Calculated properties

Ag4SrAs2 (P42/mnm) by r2SCAN meta-GGA => modulus of elasticity in shear 30.2 GPa, modulus of elasticity in tension 79.8 GPa, lateral contraction ratio ν 0.32, mass density 7.70 g/cc, incompressibility K 74.3 GPa, Ranganathan–Ostoja-Starzewski anisotropy index 0.01
BiInCl6 (C2) by r²SCAN+rVV10 shifted to the HSE06 gap => RI (long-wavelength limit) 1.95, optical permittivity ε_opt 3.81, RI at 589 nm 2.01, birefringence in the long-wavelength limit 0.057, double refraction for 589 nm light 0.062, Abbe value 23
BaBiO3 (Imma) by r2SCAN meta-GGA => volume per atom 16.6 Å³ per atom [experiment: BaBiO3 (C2/m): volume 16.51 Å³/atom (diffraction)]
TlMnBr4 (P-1) by HSE06 hybrid DFT => computed Eg (direct) 1.06 eV, computed band gap including spin-orbit coupling 0.86 eV
SnIn2Te (I-42d), 119Sn Mössbauer parameters by r²SCAN+rVV10 => isomeric shift of Sn referred to CaSnO3 or SnO2 1.94 mm/s, Sn quadrupole splitting 0.07 mm/s, zz component of the Sn electric-field-gradient tensor in its principal axis system -0.87 ×10²¹ V/m², ηQ(Sn) 0.00
Zr3Sn4Sb2 (C2), 121Sb Mössbauer spectrum by r2SCAN meta-GGA => Sb isomer shift δ (vs. InSb) -0.14 mm/s, quadrupole coupling eQV_zz at the Sb site 6.53 mm/s, zz component of the Sb electric-field-gradient tensor in its principal axis system 14.9 ×10²¹ V/m², ηQ(Sb) 0.98
marcasite-type RuP2 (Pnnm), holes by r²SCAN+SOC (remark: The undoped crystal's own electrons and holes change the coefficient by 10 μV/K or more up to 10¹⁸ per cm³ at 600 K and up to 10¹⁹ at 900 K, and the second set's often at heavier doping and lower temperature too. Those values hang on the gap, and on giving electrons and holes the same relaxation time. r2SCAN usually makes a gap too narrow. HSE06 gives these bands a gap of 1.05 eV) => Seebeck coefficient (1e+18 cm⁻³ doping, 600 K) 582 μV/K, Seebeck coefficient (1e+19 cm⁻³ doping, 600 K) 442 μV/K, Seebeck coefficient (1e+20 cm⁻³ doping, 600 K) 257 μV/K, Seebeck coefficient (1e+21 cm⁻³ doping, 600 K) 126 μV/K
orthorhombic perovskite AlScO3, Si incorporated on the Al sublattice by r²SCAN with HSE06 band edges (remark: further charges may be stable) => trap level Et − Ev (0/+1) 5.73 eV, donor ionization energy (0/+1) 0.84 eV